DFT results

Q: What does PBEsol give for hcp Ag?
A: The elastic stiffness coefficient c13 is 78.89 GPa, the elastic stiffness coefficient c33 is 190.3 GPa, the elastic stiffness coefficient c44 is 27.80 GPa, the ν_H is 0.365, the polycrystalline P-wave velocity is 3.926 km s⁻¹ and the polycrystalline transverse sound velocity is 1.809 km s⁻¹.
In experiments on Ag (Fm-3m), the transverse speed of sound is 1.59 km/s (293 K, isotropic solid). In experiments on Ag (fcc, Fm-3m), the Poisson's ratio is 0.37 (298 K). In experiments on Ag (phase not stated), the longitudinal speed of sound is 3.65 km/s (bulk (plate) velocity).

Q: What does PBEsol give for InCu2Sn (space group P-6m2)?
A: The elastic stiffness coefficient c13 is 65.73 GPa, the elastic stiffness coefficient c33 is 151.2 GPa, the elastic stiffness coefficient c44 is 56.92 GPa, the directionally averaged bare plasma frequency is 7.880 eV, the in-plane Drude plasma frequency is 8.335 eV and the Drude plasma frequency for light polarized along c is 6.879 eV.

Task: estimate the PBEsol result for MgZn2O3 (space group I-4m2) (uniaxially strained by +1.5% along [001]).
Answer: elastic stiffness coefficient c13 121.8 GPa, elastic stiffness coefficient c33 163.6 GPa, elastic stiffness coefficient c44 66.81 GPa, E_strain 0.370 meV atom⁻¹, uniaxial normal stress (compression negative) 0.847 GPa and ν_H 0.362

Q: What does PBEsol give for HfNbCN (space group P3m1)?
A: The elastic stiffness coefficient c13 is 144.1 GPa, the elastic stiffness coefficient c33 is 593.1 GPa, the elastic stiffness coefficient c44 is 123.8 GPa, the directionally averaged bare plasma frequency is 3.382 eV, the in-plane Drude plasma frequency is 2.790 eV and the Drude plasma frequency for light polarized along c is 4.331 eV.

Q: What does PBEsol give for Nb2Si (space group P-3m1)?
A: The elastic stiffness coefficient c13 is 142.6 GPa, the elastic stiffness coefficient c33 is 255.3 GPa, the elastic stiffness coefficient c44 is 76.88 GPa, the directionally averaged bare plasma frequency is 5.489 eV, the in-plane Drude plasma frequency is 5.756 eV and the Drude plasma frequency for light polarized along c is 4.912 eV.

Q: What does PBEsol give for ordered Sc0.5In0.5N (space group P4/nmm)?
A: The elastic stiffness coefficient c13 is 130.9 GPa, the elastic stiffness coefficient c33 is 316.9 GPa, the elastic stiffness coefficient c44 is 135.8 GPa, the ν_H is 0.240, the polycrystalline P-wave velocity is 7.373 km s⁻¹ and the polycrystalline transverse sound velocity is 4.313 km s⁻¹.

Q: What does r2SCAN give for TiWN (space group P3m1)?
A: The elastic stiffness coefficient c13 is 197.1 GPa, the elastic stiffness coefficient c33 is 462.8 GPa, the elastic stiffness coefficient c44 is 123.9 GPa, the directionally averaged bare plasma frequency is 5.538 eV, the in-plane Drude plasma frequency is 5.374 eV and the Drude plasma frequency for light polarized along c is 5.853 eV.

Q: What does PBEsol give for γ-MoC (space group P-6m2) (at 2.5 GPa)?
A: The elastic stiffness coefficient c13 is 188.0 GPa, the elastic stiffness coefficient c33 is 915.2 GPa, the elastic stiffness coefficient c44 is 281.1 GPa, the ν_H is 0.222, the polycrystalline P-wave velocity is 9.085 km s⁻¹ and the polycrystalline transverse sound velocity is 5.429 km s⁻¹.
In the lab, MoC (hexagonal) at ambient pressure shows a Poisson's ratio of 0.204.

Task: estimate the PBEsol result for L10 PtZn (at 2.5 GPa).
Answer: elastic stiffness coefficient c13 187.0 GPa, elastic stiffness coefficient c33 254.9 GPa, elastic stiffness coefficient c44 96.87 GPa, ν_H 0.340, polycrystalline P-wave velocity 4.529 km s⁻¹ and polycrystalline transverse sound velocity 2.230 km s⁻¹

Task: estimate the PBEsol result for InAlP2 (space group P3m1).
Answer: elastic stiffness coefficient c13 40.84 GPa, elastic stiffness coefficient c33 153.5 GPa, elastic stiffness coefficient c44 30.28 GPa, ν_H 0.289, empirical-model Hv 5.602 GPa and polycrystalline P-wave velocity 5.805 km s⁻¹

Task: estimate the PBEsol result for delta′-NbN (space group P63/mmc).
Answer: elastic stiffness coefficient c13 179.9 GPa, elastic stiffness coefficient c33 668.8 GPa, elastic stiffness coefficient c44 212.8 GPa, ν_H 0.242, polycrystalline P-wave velocity 8.582 km s⁻¹ and polycrystalline transverse sound velocity 5.004 km s⁻¹
In experiments on NbN (hexagonal epsilon-NbN, P63/mmc), the Poisson's ratio is 0.272 (ceramic, 300 K, ultrasonic interferometry), the longitudinal speed of sound is 8.77 km/s (ceramic, 300 K, ultrasonic interferometry) and the transverse speed of sound is 4.91 km/s (ceramic, 300 K, ultrasonic interferometry).

Task: estimate the PBEsol result for HfTaC2 (space group P-3m1).
Answer: elastic stiffness coefficient c13 118.0 GPa, elastic stiffness coefficient c33 682.8 GPa, elastic stiffness coefficient c44 121.9 GPa, directionally averaged bare plasma frequency 4.993 eV, in-plane Drude plasma frequency 4.997 eV and Drude plasma frequency for light polarized along c 4.985 eV